Computed values

| Crystal | Symmetry | Case | Theory | Remark | Result | measured |
|---|---|---|---|---|---|---|
| KPuTeCl2 | Cmcm | - | r2SCAN+rVV10 | - | K-site V$_{zz}$ -1.23 ×10²¹ V/m²; EFG asymmetry parameter η at the K site 0.47; magnitude of the K quadrupole coupling constant 1.80 MHz; highest-frequency K NQR line 0.930 MHz; Te-site V$_{zz}$ -6.21 ×10²¹ V/m² | - |
| PrTeI | Pmmn | - | HSE06 | 4f levels left out | calculated E$_g$ 0.94 eV | - |
| CrTeSe | P21/m | - | r2SCAN+rVV10 | - | magnitude of the spin contribution to the chromium magnetic moment in the presence of SOC 2.75 μ_B; magnitude of the spin contribution to the tellurium magnetic moment in the presence of SOC 0.19 μ_B; magnitude of the spin contribution to the selenium magnetic moment in the presence of SOC 0.18 μ_B; total spin moment (SOC included) 2.51 μB per formula unit | - |
| (001)-oriented LaY$_3$S$_6$ surface | P2$_1$/m | S-terminated, with YS beneath, from the bulk band edges | r²SCAN | - | valence band maximum below the vacuum level 5.20 eV | - |
| ZrNi$_2$Si$_2$ | Fmmm | - | LDA | - | mean density of states in a window of roughly ±0.4 eV centred on E$_F$ 0.592 states/eV per atom | - |
| Sr2LaPaAs4 | P2/m | - | r2SCAN+rVV10 | - | formation energy relative to the convex hull 17 meV per atom; cohesive energy 4.92 eV per atom; ρ$_{calc}$ 6.08 g/cc; formation enthalpy with spin-orbit coupling -1.523 eV per atom | - |
| MgNpS$_3$ | P2$_1$/m | - | r²SCAN | - | formation energy relative to the convex hull 63 meV per atom; cohesive energy 4.73 eV per atom; ρ$_{calc}$ 5.66 g/cc; formation enthalpy with spin-orbit coupling -1.734 eV per atom | - |
| TiRhP | P-62m | - | r²SCAN | - | atomic volume 13.7 Å³/atom | - |
| Pd$_2$Pt$_3$Al$_2$ | C2/m | - | r²SCAN | - | DOS at the Fermi level 0.47 per eV per atom | - |
| Ba$_2$PCl | R$\bar{3}$m | - | rSCAN | - | ΔE$_f$ -1.94 eV per atom | - |
| RbHS | Cmcm | at 6 GPa | r2SCAN+D3(BJ)-ATM | - | lowest zone-center optical phonon frequency (negative if imaginary) -189.7 cm^-1; average high-frequency dielectric constant 3.341; long-wavelength index of refraction (isotropic average) 1.828 | - |
| spinel MgSc$_2$Se$_4$ | - | at 300 K | r²SCAN | - | median mean free path Λ of thermal energy carriers 110 nm; median group velocity of heat-carrying phonons 2.3 km/s; median relaxation time τ of the heat carriers 35 ps | - |
| V2WRu | Fm-3m | - | r²SCAN | - | Fermi-level DOS including spin-orbit effects 0.29 per eV per atom; cohesive energy with SOC 5.98 eV per atom | - |
| Ba$_8$GeN$_2$ | C2/m | - | r2SCAN+rVV10 | - | magnitude of the N quadrupole coupling constant 0.269 MHz; highest-frequency N NQR line 0.240 MHz | - |
| Mn$_3$PdO$_8$ | R$\bar{3}$m | at 300 K | r2SCAN+U+rVV10 | - | κ$_{lat}$ (a axis) 120 W m-1 K-1; lattice thermal conductivity along the b axis 120 W m-1 K-1; κ$_{lat}$ (c axis) 5.3 W m-1 K-1 | - |
| pyrochlore Lu2Ti2O7 | Fd-3m | (110) surface, ending in half a plane of LuTi over 2 O, from the bulk band edges | r²SCAN | - | surface electron affinity (EA) 3.27 eV | - |
| PuO(OH) | P2$_1$/m | - | r²SCAN | - | atomic volume 12.4 Å³/atom | - |
| MgTeO$_4$ | P2/c | oxygen vacancy defect ($\mathrm{Vac_{O}}$), site 4g at 0.24 0.12 0.59 | HSE06 | further charges may be stable | double donor level (2+/1+) above E$_v$ 1.00 eV; double donor level (2+/1+) below E$_c$ 2.62 eV; donor level (1+/0) above E$_v$ 1.29 eV; donor level (1+/0) below E$_c$ 2.33 eV | - |
| Ba$_6$Bi$_3$IBr$_2$ | C2/m | on the lattice of Sr6Bi3IBr2 | ωB97X | - | calculated E$_g$ 4.63 eV | - |
| Ag$_2$MnGeS$_4$ | I$\bar{4}$ | - | r²SCAN | - | energy separation to the next valence band of the same spin 0.00 eV | - |
| Hf2Pd2Sn | P4/mbm | - | r²SCAN | - | 400–700 nm absorption cross section per volume of a sphere in water in the small-particle limit 13 μm²/μm³; 700–1350 nm absorption cross section per volume of a sphere in water in the small-particle limit 3.6 μm²/μm³ | - |
| Sc2Co3Si5 | C2/c | - | r²SCAN | - | number of electrons in occupied 3d states per Sc atom 2.0; occupied Sc 3d band centre relative to E$_F$ -2.60 eV; number of electrons in occupied 3d states per Co atom 8.1; occupied Co 3d band centre relative to E$_F$ -2.30 eV; number of electrons in occupied 3p states per Si atom 2.9; occupied Si 3p band centre relative to E$_F$ -4.36 eV | - |
| hexagonal AuSn(10$\bar{1}$1) deposited on cubic RuSi(100) | - | - | r2SCAN+rVV10 with HSE06 band edges | this method failed a lab check: a barrier's change between two metals on one substrate | Schottky barrier to the conduction band 0.43 eV | - |
| Ba2RhCuGa6 | R-3m | - | r²SCAN | - | interband contribution to ε$_2$ at 3 eV 13; interband contribution to ε$_2$ at 5 eV 5.8 | - |
| Ba2PmPaAs4 | P2/m | - | r2SCAN+rVV10 | - | atomic volume 30.3 Å³/atom | - |
| ZnS | - | Br migration by the interstitial mechanism, zinc-blende, charge -1 | RPA+ on HSE06's orbitals | this method missed its lab check | 3D migration barrier 0.38 eV | - |
| Ca2EuAsCl3 | P4/mmm | - | HSE06 | - | calculated E$_g$ 1.34 eV | - |
| SrSnS$_3$ | Pnma | interstitial sulfur ($\mathrm{S_{i}}$), in the growth that favours it most | r2SCAN with HSE06 band edges | - | midgap formation energy 1.93 eV | - |
| amorphous Si92Ta8 oxynitride with 38% N | - | - | a learned potential | - | volumetric mass density 3.118 g/cc; number density n 76.665 atoms/nm³; mean coordination number (CN) of cations 4.070 | - |
| Rh(111) bonded to ZnTiO$_3$(10$\bar{1}$4) (ilmenite type) | - | - | r2SCAN+rVV10 | - | interface distance d$_{int}$ 1.73 Å | - |
| SrYPt$_2$As$_2$ | P6$_3$/mmc | - | r²SCAN | - | modulus of rigidity 38.4 GPa; Young's modulus 102 GPa; Poisson ratio (ν) 0.32; ρ$_{calc}$ 9.01 g/cc; hydrostatic bulk modulus 89.0 GPa; Ranganathan–Ostoja-Starzewski anisotropy index 0.47 | - |
| Cd$_2$P$_6$O$_{17}$ | P2$_1$/c | - | r²SCAN | - | atomic volume 14.2 Å³/atom | volume = 14.00 Å³/atom (diffraction) |